Calculated properties

NiGa2O4 (space group Imma) by GW (G₀W₀@r²SCAN) → theoretical E_g^dir 3.02 eV, theoretical band gap including spin-orbit coupling 3.00 eV, QP weight at the VBM 0.74, Z_CBM 0.83 [experimental value: NiGa2O4 (alloy, Fd-3m): band gap = 3.8 eV (film, spectroscopic ellipsometry)]
orthorhombic In2BaTe2S2 (space group Cccm, no. 66), T = 300 K by r²SCAN+rVV10 → lattice thermal conductivity κ_L 1.4 W/(m K), phonon thermal conductivity of the isotopically pure crystal 1.4 W/(m K), lattice thermal conductivity including grain-boundary scattering (100 nm grains) 1.1 W/(m K), lattice thermal diffusivity (D_lat) 1.2 mm²/s, constant-volume heat capacity 1.19 MJ/(m³ K), heat-capacity-weighted relative anharmonic linewidth (% of phonon frequency) 2.8